DFT results

We ran r2SCAN+U on Bi₂NiRuO₆ in P2₁/c and found that its formation energy per atom is -1.28 eV/atom. We ran r2SCAN on Dy-124 (Ba₂DyCu₄O₈) and found that its formation energy per atom is -1.91 eV/atom. We ran PBEsol on ilmenite-type ZnGeO₃ and found that its formation energy per atom is -1.66 eV/atom. When MnAlIrO6 in P-31c is calculated with r2SCAN+U, the formation energy per atom is -1.81 eV/atom. We ran PET-MAD-S 1.6 (machine-learned potential) on TaTiW₂ in P4/mmm ((1+1) SL) and found that its formation energy per atom is -0.05 eV/atom. We ran PBEsol on AgPN2 in I-42d (remark: doubtful: two programs disagree under PBEsol) and found that its formation energy per atom is -0.14 eV/atom. We ran r2SCAN on BaCuIn₄ in Pmma and found that its formation energy per atom is -0.32 eV/atom. We ran r2SCAN on KPb₄O₈ in Cm and found that its formation energy per atom is -1.10 eV/atom. In the lab, CuFe2O4 (phase not stated) shows a formation enthalpy of -966.5 kJ/mol (298 K). When CuFe₂O₄ in P4₁22 is calculated with r2SCAN+U, the formation energy per atom is -1.42 eV/atom. When Li₂MnCl₆ in P2₁/c is calculated with r2SCAN+U, the formation energy per atom is -1.44 eV/atom. We ran r2SCAN+rVV10 on Bi-V (NSP calculation) and found that its formation energy per atom is 0.19 eV/atom. We ran r2SCAN+rVV10 on V₂Te₉ in C2/c and found that its formation energy per atom is -0.21 eV/atom. When GeS2 (P21/c) is measured, the formation enthalpy is -125 kJ/mol (at 298 K, by fluorine bomb calorimetry). When GeS₂ in P4₁2₁2 is calculated with mBEEF, the formation energy per atom is -0.34 eV/atom. When BiSbSeTe2 in C2 is calculated with PET-OMAD-S (machine-learned potential), the formation energy per atom is -0.12 eV/atom. We ran PBEsol on In₂B₂NSb₃ in P3m1 and found that its formation energy per atom is 0.30 eV/atom. We ran PBEsol on Rb₂AgCuTe₂ in P6̄m2 and found that its formation energy per atom is -0.55 eV/atom.